Calculated properties

According to r²SCAN, cubic SrF2 has an elastic tensor component C11 of 128 GPa, an elastic tensor component C12 of 47.9 GPa and an elastic tensor component C44 of 32.9 GPa. Experimentally, it has a C11 of 124 GPa (cubic, single crystal, 298 K), a C12 of 44.63 GPa (single crystal, 300 K) and a C44 of 30.4 GPa (single crystal).
At the r²SCAN level, AcAgHg2F8 in I-4m2 shows a 4d-projected electron count per Ag site in the occupied bands of 10, an occupied Ag 4d band center relative to the valence band maximum of -0.38 eV, a 5d-projected electron count per Hg site in the occupied bands of 9.9, an occupied Hg 5d band center relative to the valence band maximum of -5.04 eV, a 6d-projected electron count per Ac site in the occupied bands of 0.9 and an occupied Ac 6d band center relative to the valence band maximum of -4.28 eV.
At the r²SCAN level, CaMg2As2 in P-3m1 (T = 300 K) shows a lattice component of thermal conductivity (κl) of 6.9 W/mK, a phonon thermal conductivity of the isotopically pure crystal of 7.0 W/mK, a lattice thermal conductivity at a grain size of 100 nm of 4.8 W/mK, a thermal diffusivity due to phonons of 4.2 mm²/s, an isochoric volumetric heat capacity of 1.65 MJ/(m³ K) and a heat-capacity-weighted anharmonic linewidth (% of frequency) of 1.0.
At the r2SCAN+rVV10 level, BSeF in C2/m shows a conduction-band effective mass of 0.41 mₑ.
At the HSE level, NaCuHgSnS4 in I-4 (using the AgCuHgSnS4 cell parameters) shows a calculated min. direct gap of 1.377 eV.
According to r²SCAN, YSc2Cu2 in Cmcm has a number of interstitial electrons per formula unit of 0.24.
At the r²SCAN level, Sc5Zn3 in P4/mmm shows a scandium 3d density of states at the Fermi energy per eV per scandium atom of 0.81 and a zinc 3d density of states at the Fermi energy per eV per zinc atom of 0.014.
According to r2SCAN with HSE06 band edges, ZrRh3/GaN (10-10) (remark: this method failed its lab check) has a Schottky barrier Φn of 1.21 eV and a Schottky barrier Φp of 1.95 eV.
According to r²SCAN, Sc8As3PS4 in R-3m has an elastic shear modulus of 67.1 GPa, a Young's modulus (Y) of 164 GPa, a Poisson's ratio σ of 0.22, a density ρ of 4.08 g/cc, a hydrostatic bulk modulus of 97.1 GPa and a universal anisotropy index (5G_V/GR + KV/KR − 6) of 0.37.
At the GGA-PBEsol level, Cu4Ge2Se3S3 in Pmm2 (superlattice period 1 + 1) shows a near-Fermi-level density of states (DOS, window half-width ≈ 0.4 eV) of 0.176 states/eV per atom.
According to r2SCAN with HSE06 band edges, Ni on Zn's site in KZn4P3 in R-3m (site 6c at 0 0 0.2) has an emission bandwidth at room temperature for hole capture by a center of charge -2 of 0.31 eV.
At the r²SCAN level, Ca5Cu6O12 in P2/c shows a conduction-band effective mass of 1.50 mₑ.
According to r2SCAN+rVV10, SrCuAlTe3 in P21/m has an electron DOS effective mass of 0.58 mₑ, a conduction-band effective DOS at room temperature of 1.1e+19 cm^-3, an energy separation to the next conduction band of 0.40 eV, a mh of 0.52 mₑ, a valence band DOS mass of 1.3 mₑ and an effective density of states at the valence band edge at room temperature of 3.8e+19 cm^-3.
At the r²SCAN level, Sc7Cu2Te2 in Imm2 shows a principal EFG component Vzz at the Cu site of 2.97 ×10²¹ V/m², an EFG asymmetry parameter η at the Cu site of 0.59, an absolute value of eQV_zz/h at the copper nucleus of 15.8 MHz and a highest-frequency Cu NQR line of 8.35 MHz.
According to r2SCAN+rVV10, the InTaO4 (−111) (wolframite type)–W (110) interface (remark: this method failed a lab check: a work of adhesion's change between two substrates) has a separation work of 2.01 J/m^2, a metal–substrate work of adhesion Wa (not exceeding 2σ_metal) of 2.01 J/m^2 and a wetting angle of 119 deg.
According to MACE-MPA-0 (machine-learned potential), LiNaSO4 in I-4 has a lowest zone-center optical phonon frequency (negative if imaginary) of 106.7 cm^-1.
At the HSE level, Sc2ZnAl3 in R-3m ((0001) biaxial strain, ε = -0.75%) shows a lowest zone-center optical phonon frequency (negative if imaginary) of 125.5 cm^-1.
At the optB88-vdW level, a (110)-oriented GaSn2Sb surface in I-42d (4.5 Å thick layer) shows a near-Fermi-level density of states (DOS, window half-width ≈ 0.2 eV) of 0.380 states/eV per atom.
At the r²SCAN level, Mg3Zn4Ga2 in C2/m (remark: metallic, and in good metals electrons carry most of the heat) shows a bulk-to-shear modulus ratio of 2.39, a longitudinal acoustic velocity of 4.43 km s⁻¹, a shear wave velocity of 2.30 km s⁻¹, a Debye-averaged speed of sound of 2.57 km s⁻¹, a ΘD of 297 K and an amorphous limit of the lattice thermal conductivity of 0.76 W/mK.
According to r²SCAN, ordered In0.5Al0.5N in R-3m ((0001) biaxial strain, ε = +3.6%) (remark: without LO-TO splitting) has a maximum zone-center phonon frequency (no LO-TO splitting) of 590 cm^-1.
According to HSE, a H-on-O substitution in tetragonal LaVO4 in I41/amd (3.12% H-doped) has a lattice parameter a of 7.460 angstrom, a c of 6.534 angstrom, an avg. dopant–NN distance of 1.722 angstrom and a change in average atomic volume of 0.220 %.
At the r²SCAN level, Ca4Al2Si2O11 in C2 shows an elastic tensor component C11 of 272 GPa, an elastic tensor component C12 of 111 GPa, an elastic tensor component C13 of 60.6 GPa, an elastic tensor component C22 of 287 GPa, an elastic tensor component C23 of 64.4 GPa and an elastic tensor component C33 of 351 GPa.
According to r²SCAN, CuHg3S4 in Pmn21 has a density of states at the Fermi level with spin-orbit coupling of 0.44 per eV per atom.
According to r²SCAN, Y4PdGa12 in Im-3m has an incompressibility of 86 GPa.
According to r2SCAN with spin–orbit coupling, Na2SnBr6 in P-31m has a SOC-induced valence-band spin splitting of 0.00 meV, a valence-band spin-splitting coefficient α of 0.00 eV Å, a conduction-band spin splitting of 0.00 meV and a conduction band spin splitting parameter αc of 0.00 eV Å.
According to HSE06+D3, RbFeMo2O8 in P-3m1 (remark: D3 may have made this false) has a formation energy of -1.92 eV/atom.
According to r2SCAN+U+rVV10, Na3MoBr8 in C222 has a formation energy of -1.07 eV/atom.
According to r2SCAN+rVV10, a-Bi0.55Pb0.45O1.28 (remark: a learned potential made the glass; the cells have voids; this method failed its lab check; its conductivities tend to be low) has a vibrational thermal conductivity at 100 K in the Allen–Feldman model of 0.210 W/mK, a vibrational thermal conductivity at 150 K in the Allen–Feldman model of 0.269 W/mK, a vibrational thermal conductivity at 200 K in the Allen–Feldman model of 0.311 W/mK, a vibrational thermal conductivity at 250 K in the Allen–Feldman model of 0.339 W/mK, a vibrational thermal conductivity at 400 K in the Allen–Feldman model of 0.382 W/mK and a vibrational thermal conductivity at 500 K in the Allen–Feldman model of 0.394 W/mK.
According to r2SCAN+U shifted to the HSE06 gap, KNa2CeBr6 in R3 has a static index of refraction (electronic only) of 1.61, an ε_inf of 2.59, a refractive index n (λ = 589 nm) of 1.63, a long-wavelength Δn of 0.001, an optical birefringence at 589 nm of 0.001 and an Abbe number of 50.
At the r²SCAN level, a (110)-oriented LuCuThS4 surface in P4122 shows a surface ionization potential of 4.80 eV.
According to r²SCAN, TaNi6In in P4/mmm has an abs. cross section per particle volume (small sphere in water, 400–700 nm) of 13 μm²/μm³ and an abs. cross section per particle volume (small sphere in water, 700–1350 nm) of 2.3 μm²/μm³.
At the r2SCAN+rVV10 level, a-Ta0.71Ti0.23Ba0.06O2.29 (remark: a learned potential made the glass) shows a harmonic heat capacity at 500 K of 0.391 kJ/(kg K) and a harmonic heat capacity at 600 K of 0.406 kJ/(kg K).